DFT results

According to LDA, monoclinic GeTe2 [P21/c] (at the lattice parameters of SiTe2) has an electronic density of states near the Fermi level (within about 0.4 eV) of 0.232 states/eV per atom.

At the MACE-MPA-0 (machine-learned potential) level, orthorhombic La-Y-Co compound La3YCo4 [Imm2] shows a ΔH_f of -0.1 eV per atom.

According to r²SCAN+SOC, mobile holes (h⁺) in monoclinic LaCuS2 (lanthanum copper sulfide) [P21/c] has a maximum S²σ/τ at 300 K of 4.9 ×10¹⁰ W/(m K² s), a maximum S²σ/τ at 600 K of 15 ×10¹⁰ W/(m K² s) and a maximum S²σ/τ at 900 K of 23 ×10¹⁰ W/(m K² s).

According to PET-OMat-S+D3(BJ) (machine-learned potential), a 2D form of monoclinic ScSbS3 [P21/m] (1L) has an energy of cleavage of 0.3 J/m^2.

At the r2SCAN level, a (101)-oriented surface of tetragonal BaGd2PdO5 (barium gadolinium palladium oxide) [P4/mbm] (terminated by Gd over 2 O, from the bulk band edges) shows a surface electron affinity of 1.6 eV.

At the r²SCAN shifted to the HSE06 gap level, orthorhombic RaCdF4 (radium cadmium fluoride) [Cmc21] shows a direct absorption onset at α = 1 μm⁻¹ of 6.73 eV, a calculated absorption onset relative to the band gap of 0.90 eV, a direct absorption onset at α = 10 μm⁻¹ of 7.37 eV, a direct absorption coefficient at 589 nm of 0.00 per μm and an ideal solar cell efficiency for a 0.5 μm thick absorber with direct absorption only of 0.0 %.

According to r2SCAN, monoclinic YHfF7 (yttrium hafnium fluoride) [P21] has a vibrational frequency with the highest IR intensity of 477 cm^-1, an IR intensity of the most intense mode of 618 km/mol, a total infrared absorption intensity of 3187 km/mol and an ω_LO,max of 648 cm^-1.

At the r2SCAN level, Mg2InCr3S8 [R-3m] shows a per-axis rms displacement of Mg atoms from equilibrium at 0 K of 0.056 Å, a per-axis rms displacement of In atoms from equilibrium at 0 K of 0.039 Å, a per-axis rms displacement of Cr atoms from equilibrium at 0 K of 0.042 Å and a per-axis rms displacement of S atoms from equilibrium at 0 K of 0.049 Å.

According to r²SCAN+rVV10, cubic RbBr (110)/tetragonal Dy2O2Te (103) has a work of interfacial separation of 0.38 J/m^2, a minimum distance across the interface d_min of 2.82 Å and an interface dipole Δ of -0.89 eV.

According to HSE06, orthorhombic PtO2 (platinum oxide) [Cmce] has a calculated lowest direct bandgap of 3.47 eV, a calculated E_g (with SOC) of 3.15 eV and a calculated E_g^dir (with SOC) of 3.47 eV. As measured, PtO2 (P-3m1) has a band gap of 1.8 eV (nanostructure, quoted from Jin et al.).

According to r2SCAN, trigonal LiBiZnF6 (lithium bismuth zinc fluoride) [P-31c] has an energy above the ground-state hull of 21 meV per atom, a cohesive energy per atom of 3.89 eV per atom, a ρ of 5.68 g/cc and a DFT+SOC formation energy of -2.641 eV per atom.

At the r2SCAN level, tetragonal Ni3La4O10 (remark: the magnetic order is undecided) shows a net spin moment of 0.1 μB/atom.

According to r2SCAN, cubic Nb-Mn-Pt compound NbMn4Pt [F-43m] has a bare intraband plasma frequency ħω_p of 2.20 eV, a lowest plasmon energy ħω_pl of 10.91 eV, a −ε′/ε″ (633 nm) of 0.01, a solar absorptivity of the opaque material of 39 %, a luminous transmittance T_lum for a 10 nm thin film of 15 % and an avg. Im ε_inter for λ from 800 to 2500 nm of 47.

According to r2SCAN, ErCu4Al8 [I4/mmm] has a shear modulus μ of 72.8 GPa, a Young's modulus E of 180 GPa, a Poisson's ratio σ of 0.24, a ρ of 5.48 g/cc, a bulk modulus −V(∂P/∂V) of 115 GPa and an A^U of 0.04.

At the r²SCAN+rVV10 level, orthorhombic Au2AgPS4 [I222] shows an Ag-site V_zz of -5.81 ×10²¹ V/m², a (V_xx − V_yy)/V_zz at the Ag site of 0.75, a P-site V_zz of -0.51 ×10²¹ V/m², a (V_xx − V_yy)/V_zz at the P site of 0.28, a S-site V_zz of 16.5 ×10²¹ V/m² and a (V_xx − V_yy)/V_zz at the S site of 0.60.

According to vdW-DF-C09, Sc3MgO [Pm-3m] has a volume per atom of 18 Å³ per atom.